First-principles data

Compound  Space group  System  Method  Remark  Result  expt.
Sn3Se2S4  P-1  -  MACE-MPA-0+D3(BJ) (machine-learned potential)  without LO-TO splitting  top zone-centre optical mode 301 cm⁻¹  -
lutetium nickel iridium boride LuNiIrB  C2  -  DFT-PBE  -  density ρ 12.67 g/cm^3; decomposition energy ΔEd (compound minus competing phases) 3 meV/atom; cohesion energy 6.28 eV atom⁻¹; electronic density of states at the Fermi level N(EF) 0.58 per eV per atom  -
tantalum niobium tungsten carbide TaNbWC3  I4mm  -  PET-OMAD-S (machine-learned potential)  -  lowest zone-center optical phonon frequency (negative if imaginary) 77.29 cm⁻¹  -
K2TeI2Cl4  Pnnm  -  an independent-particle absorption spectrum (r²SCAN+rVV10, shifted to HSE06's gap)  -  Δn at 589 nm 0.869; real refractive index (589 nm) 2.52; calculated offset of the absorption edge above Eg 0.00 eV  -
diamond cubic Sn  -  +3% biaxial strain in the (001) plane, other dimensions held  MACE-MPA-0 (machine-learned potential)  -  lowest zone-center optical phonon frequency (negative if imaginary) 153.1 cm⁻¹  -
Si(001)  C2/m  11.1 Å film, hydrogen-capped  DFT-PBE  -  nucleus-to-nucleus film thickness excluding hydrogen atoms 10.28 Å; d_min (non-H atoms only) 2.327 Å  -
Ti2InC  P63/mmc  -  DFT-r2SCAN  -  phonon resistivity ρph perpendicular to c at T = 300 K 8.711 μΩ cm; ρc (phonon-limited, 300 K) 42.67 μΩ cm; electron-phonon coupling constant λ 0.136; 300 K electron mean free path 18.41 nm  resistivity = 20 μΩ cm (300 K)
CuBrCl5  P-1  -  DFT-PBE  -  magnetization M 0.0 μB per atom  -
hexagonal close-packed Zn  -  -  DFT-PBEsol  -  lowest zone-center optical phonon frequency (negative if imaginary) 82.79 cm⁻¹  -
rock-salt SrTe  Fm-3m  -  PET-OMat-S (machine-learned potential)  -  V/N 38 Å3/atom  -
lithium thallium cadmium sulfide LiTlCdS2  R3m  -  DFT-r2SCAN  -  V/N 23 Å3/atom  -
sodium copper sulfide NaCu4S4  C2/m  -  DFT-r2SCAN  -  density ρ 4.03 g/cm^3; cohesion energy 3.60 eV atom⁻¹; electronic density of states at the Fermi level N(EF) 0.876 per eV per atom  -
aluminum indium nitride AlIn3N4  Pm-3m  -  DFT-PBEsol  -  density ρ 7.587 g/cm^3; mean nearest-neighbor separation 2.270 Å; a-axis lattice constant 4.540 Å; mean bond length at the Al site for 6-fold coordination 2.270 Å; mean bond length at the In site for 6-fold coordination 2.270 Å  -
nickel beryllium silicide Ni2BeSi  Imma  -  DFT-r2SCAN  -  density ρ 6.52 g/cm^3; cohesion energy 4.93 eV atom⁻¹; electronic density of states at the Fermi level N(EF) 0.466 per eV per atom  -
inverse perovskite LiBaF3  -  +3% uniaxial strain along [001]  GW (G₀W₀@PBE)  -  calculated band gap 9.7 eV  unstrained LiBaF3 (Pm-3m): optical gap = 10.08 eV (single crystal, VUV absorption edge)
Sr(N3)2  C2/c  -  r²SCAN+rVV10  -  magnetization M 0.0 μB per atom  -
CsYMnSe3  Cmcm  -  r²SCAN+rVV10  -  density ρ 4.71 g/cm^3; decomposition energy ΔEd (compound minus competing phases) -8 meV/atom; cohesion energy 4.48 eV atom⁻¹  -
Ta2ReRh  Fm-3m  -  DFT-r2SCAN  -  density ρ 16.79 g/cm^3; cohesion energy 7.61 eV atom⁻¹; electronic density of states at the Fermi level N(EF) 0.44 per eV per atom  -
intermetallic Mg2HgGa  Fm-3m  wavelength: 800, thickness: 10  DFT-PBEsol  -  chroma C* 19; flat-surface solar absorptance 13 %; visible light transmission (VLT) at 10 nm film thickness 45 %; spectral width of the hyperbolic region 0.00 eV; polarization-dependent reflectance difference (800 nm) 0 points  -
hafnium zirconium oxide HfZrO4  Pm  -  DFT-r2SCAN  -  density ρ 8.19 g/cm^3; decomposition energy ΔEd (compound minus competing phases) 37 meV/atom; cohesion energy 7.64 eV atom⁻¹  -
rock-salt BaTe  Fm-3m  -0.75% uniaxial strain along [110]  PBE+D3(BJ)  -  reciprocal of the direction-averaged inverse hole effective mass 0.385 m₀; elastic strain energy 0.264 meV/atom; uniaxial normal stress (compression negative) -0.254 GPa  -
antifluorite Ca2Ge  -  -  DD-r²SCANH with spin-orbit coupling  -  calculated band gap 1.2 eV  -
fcc Ca  -  -4.5% biaxial strain in the (001) plane, other dimensions held  DFT-PBEsol  -  DOS within ~0.2 eV of EF 1.209 states/eV per atom; average vF 3.219 10⁵ m/s; ħω_p (directional average) 3.371 eV; intraband plasma energy for polarisation parallel to the basal plane 3.423 eV; free-carrier plasma energy in the c direction 3.265 eV; ρ0λ averaged over transport directions 13.19 10⁻¹⁶ Ω m²  -
Li5As2  R-3m  -  DFT-r2SCAN  -  density ρ 2.74 g/cm^3; decomposition energy ΔEd (compound minus competing phases) 67 meV/atom; cohesion energy 2.67 eV atom⁻¹; electronic density of states at the Fermi level N(EF) 0.42 per eV per atom  -